Simulation summary

[r2SCAN] Ag2CuF6Ga in P21/c: energy above hull = 111 meV/atom, cohesive energy = 3.63 eV/atom, states at Fermi level = 0.24 per eV per atom, unenhanced Sommerfeld coefficient = 5.6 mJ/(mol K²), density = 6.06 g/cm³
[r2SCAN] Au2BaLa in P4/mmm: energy above hull = 33 meV/atom, cohesive energy = 4.01 eV/atom, states at Fermi level = 0.92 per eV per atom, unenhanced Sommerfeld coefficient = 8.72 mJ/(mol K²), density = 9.47 g/cm³, formation energy with spin-orbit coupling = -0.821 eV/atom
[r2SCAN] Al4C6Zr3 in R-3m: energy above hull = 33 meV/atom, cohesive energy = 6.52 eV/atom, states at Fermi level = 0.15 per eV per atom, unenhanced Sommerfeld coefficient = 4.5 mJ/(mol K²), density = 4.76 g/cm³
[r2SCAN] Al9Ir3Y2 in C2/c: energy above hull = 0.0 meV/atom, cohesive energy = 5.36 eV/atom, states at Fermi level = 0.30 per eV per atom, unenhanced Sommerfeld coefficient = 10.1 mJ/(mol K²), density = 7.14 g/cm³, formation energy with spin-orbit coupling = -0.934 eV/atom
[r2SCAN] VFe4Ga in Cmmm: energy above hull = 22 meV/atom, cohesive energy = 4.48 eV/atom, states at Fermi level = 0.63 per eV per atom, unenhanced Sommerfeld coefficient = 8.88 mJ/(mol K²), density = 7.73 g/cm³
[r2SCAN] Mg11Pd4Pt9 in Cmmm: energy above hull = 53 meV/atom, cohesive energy = 4.38 eV/atom, states at Fermi level = 0.22 per eV per atom, unenhanced Sommerfeld coefficient = 12.2 mJ/(mol K²), density = 10.86 g/cm³, formation energy with spin-orbit coupling = -0.748 eV/atom
[r2SCAN] HfTiAsP in P-3m1: energy above hull = 9 meV/atom, cohesive energy = 5.61 eV/atom, states at Fermi level = 0.29 per eV per atom, unenhanced Sommerfeld coefficient = 2.76 mJ/(mol K²), density = 7.88 g/cm³, formation energy with spin-orbit coupling = -1.286 eV/atom
[r2SCAN] CuF12K2Rh3 in C2/m: energy above hull = 60 meV/atom, cohesive energy = 3.84 eV/atom, states at Fermi level = 0.30 per eV per atom, unenhanced Sommerfeld coefficient = 12.6 mJ/(mol K²), density = 3.97 g/cm³
[r2SCAN+rVV10] Ce2Rb2S6Sc in C2/m: energy above hull = 32 meV/atom, cohesive energy = 5.05 eV/atom, states at Fermi level = 0.93 per eV per atom, unenhanced Sommerfeld coefficient = 24.2 mJ/(mol K²), density = 3.55 g/cm³
[r2SCAN+rVV10] CuI10Sc6 in P-1: energy above hull = 9 meV/atom, cohesive energy = 3.77 eV/atom, states at Fermi level = 0.50 per eV per atom, unenhanced Sommerfeld coefficient = 19.9 mJ/(mol K²), density = 4.92 g/cm³, formation energy with spin-orbit coupling = -1.166 eV/atom
[r2SCAN] AsGeHf4 in P4/mcc: energy above hull = 19 meV/atom, cohesive energy = 6.16 eV/atom, states at Fermi level = 0.34 per eV per atom, unenhanced Sommerfeld coefficient = 4.80 mJ/(mol K²), density = 12.5 g/cm³, formation energy with spin-orbit coupling = -0.792 eV/atom
[r2SCAN] Au4Cu4Ga in I4/mmm: energy above hull = 59 meV/atom, cohesive energy = 3.60 eV/atom, states at Fermi level = 0.30 per eV per atom, unenhanced Sommerfeld coefficient = 6.30 mJ/(mol K²), density = 13.93 g/cm³, formation energy with spin-orbit coupling = -0.039 eV/atom
[r2SCAN] CrPtGa in Cm: energy above hull = 112 meV/atom, cohesive energy = 4.45 eV/atom, states at Fermi level = 0.32 per eV per atom, unenhanced Sommerfeld coefficient = 2.25 mJ/(mol K²), density = 12.02 g/cm³, formation energy with spin-orbit coupling = -0.429 eV/atom
[r2SCAN] AgBa3Sr4 in P4/mmm: energy above hull = 25 meV/atom, cohesive energy = 2.08 eV/atom, states at Fermi level = 0.53 per eV per atom, unenhanced Sommerfeld coefficient = 9.92 mJ/(mol K²), density = 3.45 g/cm³
[r2SCAN] CoIn2 in P-1: energy above hull = 54 meV/atom, cohesive energy = 3.13 eV/atom, states at Fermi level = 0.48 per eV per atom, unenhanced Sommerfeld coefficient = 3.42 mJ/(mol K²), density = 8.62 g/cm³; vs experiment: CoIn2 (CuMg2 type, Fddd): density = 8.68 g/cm³
[r2SCAN] CSnTiZr in P-3m1: energy above hull = 30 meV/atom, cohesive energy = 6.12 eV/atom, states at Fermi level = 0.41 per eV per atom, unenhanced Sommerfeld coefficient = 3.84 mJ/(mol K²), density = 6.80 g/cm³, formation energy with spin-orbit coupling = -0.810 eV/atom
[r2SCAN] SrCu2Sb2 in P4/nmm: energy above hull = 0.0 meV/atom, cohesive energy = 3.44 eV/atom, states at Fermi level = 0.29 per eV per atom, unenhanced Sommerfeld coefficient = 3.40 mJ/(mol K²), density = 6.79 g/cm³, formation energy with spin-orbit coupling = -0.501 eV/atom; vs experiment: Sommerfeld coefficient = 3.9 mJ/(mol K²) (below 3.5 K, by relaxation calorimetry, on a single crystal)
[r2SCAN] Au2GeLaZn in I-4m2: energy above hull = 57 meV/atom, cohesive energy = 3.85 eV/atom, states at Fermi level = 0.41 per eV per atom, unenhanced Sommerfeld coefficient = 4.80 mJ/(mol K²), density = 10.61 g/cm³, formation energy with spin-orbit coupling = -0.647 eV/atom
[r2SCAN] Ge2PdYb in Immm: energy above hull = 0.0 meV/atom, cohesive energy = 4.18 eV/atom, states at Fermi level = 0.60 per eV per atom, unenhanced Sommerfeld coefficient = 5.64 mJ/(mol K²), density = 9.13 g/cm³, formation energy with spin-orbit coupling = -0.721 eV/atom
[r2SCAN] InPt5Zn4 in P4/mmm: energy above hull = 46 meV/atom, cohesive energy = 4.25 eV/atom, states at Fermi level = 0.21 per eV per atom, unenhanced Sommerfeld coefficient = 5.0 mJ/(mol K²), density = 15.16 g/cm³, formation energy with spin-orbit coupling = -0.551 eV/atom
[r2SCAN] Au2Ge2La in P4/nmm: energy above hull = 0.0 meV/atom, cohesive energy = 4.35 eV/atom, states at Fermi level = 0.30 per eV per atom, unenhanced Sommerfeld coefficient = 3.55 mJ/(mol K²), density = 10.68 g/cm³, formation energy with spin-orbit coupling = -0.669 eV/atom
[r2SCAN] CoNbPd in Cmcm: energy above hull = 26 meV/atom, cohesive energy = 5.32 eV/atom, states at Fermi level = 0.56 per eV per atom, unenhanced Sommerfeld coefficient = 3.93 mJ/(mol K²), density = 9.91 g/cm³
[r2SCAN] La3Mg7Ag4 in C2/m: energy above hull = 26 meV/atom, cohesive energy = 2.73 eV/atom, states at Fermi level = 0.71 per eV per atom, unenhanced Sommerfeld coefficient = 23.4 mJ/(mol K²), density = 4.95 g/cm³
[r2SCAN] Ag9Ga2In in P4/mmm: energy above hull = 32 meV/atom, cohesive energy = 2.82 eV/atom, states at Fermi level = 0.31 per eV per atom, unenhanced Sommerfeld coefficient = 8.9 mJ/(mol K²), density = 9.73 g/cm³